Simulation summary

HSE06 + SOC predicts that p-type conduction in BaClN3 (P21/m, no. 11) (remark: The holes are so heavy that they may hop rather than move in bands, which the calculation assumes) has a maximum PF/τ at 300 K of 13 ×10¹⁰ W/(m K² s), a maximum PF/τ at 600 K of 17 ×10¹⁰ W/(m K² s) and a maximum PF/τ at 900 K of 16 ×10¹⁰ W/(m K² s).

DFT (r2SCAN) predicts that Al2HfSi (Cmcm, no. 63) has an unsigned quadrupole coupling constant (QCC) of Al of 1.14 MHz, an Al NQR frequency ν_NQR (highest line) of 0.321 MHz, a silicon electric field gradient (Vzz) of 4.29 ×10²¹ V/m² and an electric field gradient asymmetry η at the silicon nucleus of 0.40.

DFT (r2SCAN) predicts that Mn3S8Y3 (R-3m, no. 166) has a saturation magnetisation μ_0M_s of 0.51 T and a spin polarization of the density of states at the Fermi level of 100 %.

In experiments on Ge3Ti5 (P63/mcm), the formation enthalpy is -558 kJ/mol (by the third law with an estimated entropy, at 298 K, by Knudsen effusion mass spectrometry). vdW-DF-cx predicts that Ge3Ti5 (P63/mcm, no. 193) has a heat of formation of -0.76 eV/atom.

DFT (r2SCAN) predicts that La2Sc2As2O (I4/mmm) (remark: metallic, and in good metals electrons carry most of the heat) has a bulk modulus divided by modulus of rigidity of 1.81, a speed of sound (longitudinal) of 5.19 km s⁻¹, a transverse sound velocity of 2.93 km s⁻¹, a mean acoustic wave velocity of 3.26 km s⁻¹, a θD of 350 K and a minimum lattice thermal conductivity κ_min of 0.80 W m⁻¹ K⁻¹.

hybrid DFT (HSE06) predicts that P-4m2 InGaSb2(112) [zincblende (110)] on I-42d CuInTe2(110), fit 2 (remark: not checked against measurements) has a valence band step from the substrate to the film of 0.43 eV and a conduction band step from the substrate to the film of -0.29 eV.

Stillinger-Weber (force field) predicts that ordered ZnS0.5Se0.5 (I-42d, no. 122) ((110) in-plane biaxial strain of -1%) has an energy relative to the unstrained structure of 2.000 meV per atom and a mean in-plane stress σ∥ (positive = tensile) of -1.501 GPa.

SevenNet-l3i5 (machine-learned potential) gives AuGaNiPt (P4/nmm, no. 129) (superlattice period 1 + 1) a bulk modulus of 160 GPa.

anisotropic Eliashberg theory in r2SCAN gives In3Zr (I4/mmm, no. 139) a r2SCAN superconducting critical temperature from the anisotropic Eliashberg equations of 0.0 K.

r2SCAN with HSE06 band edges predicts that La on Ca's site in Ca3HfZr2N6 (C2/m) (site 2a at 0 0 0, in the growth that favours it most) has a formation energy for EF in the middle of the band gap of -0.68 eV.

hybrid DFT (HSE06) gives the FeMg4Rh5 (101) surface (P4/mmm, no. 123) (12.0 Å thick layer) (remark: doubtful) a spin polarization near the Fermi level of -2.06 %.

DD-RSH-CAM predicts that Cl on S's site in PtS2 (R-3m) has an ε(0/+1) − Ev of 1.02 eV, an Ec − ε(0/+1) of 0.70 eV and an ε(-1/0) − Ev of 1.62 eV.

hybrid DFT (HSE06) predicts that substitutional Ag on the Pt site (next to 2 In and 10 Pt) in InPt5 (P-62m, no. 189) (1 out of 30) has an average DOS within approximately ±0.4 eV of the Fermi level of 0.692 states/eV per atom.

DFT (r2SCAN) predicts that the Heusler InMnPd2 (100) surface (outermost layer half a layer of MnIn, subsurface 2 Pd) has a surface energy per unit area of 1.60 J/m^2.

hybrid DFT (HSE06) gives Ca5Ge2N6 (C2/m, no. 12) a calculated VBM–CBM gap of 3.25 eV.

r2SCAN+D3(BJ) gives ordered Zr0.25Ti0.75Se2 (R-3m, no. 166) a mean atomic volume of 23.4 Å3/atom.